Compound & Space group & System & Method & Remark & Transverse speed of sound in a polycrystal [km/s] & Elastic Debye temperature [K] & lab value \\
\hline
ZnSnPAs & No. 24 & - & PBEsol & - & 2.670 & 308.4 & - \\
CdHgZn₂Te₄ & No. 38 & Cm ordered phase, 46% dissimilar pairs & Stillinger-Weber (force field) & - & 1.730 & 183.9 & - \\
Co₄GaAlSn₂ & No. 47 & - & PET-OMat-S (machine-learned potential) & - & 2.480 & 345.4 & - \\
Cu₂Cr₃TaS₈ & No. 166 & - & r²SCAN & not the ground state & 3.029 & 387.5 & - \\
Mg₂ZnC₃N₆ & No. 12 & - & PET-OMat-S (machine-learned potential) & - & 3.170 & 475.8 & - \\
CoNi5 & P4/mmm & - & PBEsol & - & 3.509 & 534.2 & - \\
VZnHgGa & No. 47 & - & r²SCAN & - & 2.400 & 318.9 & - \\
K₂LiTlI₄ & No. 10 & - & PBEsol & - & 1.283 & 126.4 & - \\
K₄Pt₂SeS₃ & No. 5 & - & PBEsol & - & 1.957 & 224.0 & - \\
YInO3 & Pnma & - & PBEsol & - & 2.981 & 425.4 & - \\
Li₂LaScTe₄ & No. 10 & - & PBEsol & - & 1.942 & 212.6 & - \\
Ta2W3Mo & Amm2 & - & PET-OMat-S (machine-learned potential) & - & 2.392 & 312.4 & - \\
Cu₂Si & No. 71 & - & PBEsol & - & 2.642 & 387.6 & - \\
YLuF₂Cl₄ & No. 5 & - & PET-MAD-S 1.6 (machine-learned potential) & - & 2.346 & 288.4 & - \\
Mg₂BeHgZn₂S₆ & No. 5 & - & PBEsol & - & 2.600 & 318.9 & - \\
MnRuNi₂Al₄ & No. 123 & - & PBEsol & - & 3.398 & 489.7 & - \\
Na₂Fe₂OSe₂ & No. 139 & - & PBEsol & - & 2.422 & 312.7 & Debye temperature 277 K (polycrystal, calorimetric, T^3 term of low-temperature heat capacity) \\
Mg₂HfZrRh₂Ga₂ & No. 42 & - & PET-MAD-S 1.6 (machine-learned potential) & - & 2.378 & 305.5 & - \\
SrCuMnGe₂ & No. 119 & - & HSE06 & - & 2.904 & 351.5 & - \\
MnAlH₆ & No. 148 & - & r²SCAN & doubtful: it relaxed to a cell whose proportions differ from the given one's by over 8% & 3.819 & 584.9 & - \\
ScHf₃Ti₂ & No. 38 & - & PET-OMAD-S (machine-learned potential) & - & 2.105 & 256.9 & - \\
Ba₃SrGa₄Si₄ & No. 187 & - & HSE06 & - & 3.011 & 333.1 & - \\
Rb₂YScSe₂S₂ & No. 10 & - & SevenNet-0 (machine-learned potential) & - & 2.373 & 258.4 & - \\
Ac₃LuO₆ & No. 8 & - & PBEsol & - & 1.951 & 254.0 & - \\